DFT (r2SCAN) run on AlAuNb in P63/mmc finished: density = 10.50 g/cm³, cohesive energy = 4.81 eV/atom, states at Fermi level = 0.58 per eV per atom
r²SCAN+rVV10 run on BiNaF6 in R-3 finished: bulk modulus = 19 GPa
PBE+D3(BJ) run on ZnCuAsBr in R3m, atomically thin sheet, 1-layer-thick film finished: cleavage energy = 0.31 J/m2
DFT (PBEsol) run on InTi2C MAX phase finished: phonon-limited resistivity at 300 K = 11.5 μΩ cm; vs experimental value: resistivity = 20 μΩ cm (300 K)
PET-MAD-S 1.6 (machine-learned potential) run on InP, uniaxial strain ∥ [001]: +0.75% finished: volume = 25.8 Å³/atom; vs experimental value: unstrained InP (F-43m): volume = 25.03 Å³/atom (diffraction)
PBEsol+DMFT at 600 K run on RhCuLa2O6 in R-3, double counting: following, kelvin: 600 finished: magnetic ions' share of the states at the poorer edge of the gap by DMFT, taken as 0 if there is no gap or a wide band sets it = 0.0 %
HSE06@PBE run on HgCd2S3 in Imm2 finished: calculated band gap = 1.45 eV
r²SCAN+rVV10 run on MoTaTe4 in P-62m finished: calculated band gap = 0.00 eV
PET-OMAD-S (machine-learned potential) run on CdAg2Zr in Fm-3m (remark: without LO-TO splitting) finished: top optical phonon = 170 cm-1
r²SCAN+rVV10 run on zinc-blende CuH, spin-paired calculation finished: calculated least direct gap = 2.21 eV
PBE+D3(BJ) run on GaInSe2 in P-3m1, atomically thin sheet, 2 ML finished: cleavage energy = 0.29 J/m2
VASP (PBEsol with hybrid band edges) run on GaAs, doped with 10^17.6 cm⁻³ Mg, grown at 600 °C with anion share 0.5 finished: log10 of the holes per cm³ = 17.55, supersaturation = -0.105 eV
hybrid DFT (HSE06) run on YLuF6 in P21/m finished: calculated least direct gap = 10.18 eV
HSE06@PBE run on GaTe, atomically thin sheet finished: calculated band gap = 2.08 eV
hybrid DFT (HSE06) run on GaTlCs2H6 in Fm-3m finished: calculated least direct gap = 2.06 eV
the learned potential PET-OMATPES run on NiPtAl4 in I41/amd finished: height above the crystal of the lowest other structure that a search finds = -4 meV per atom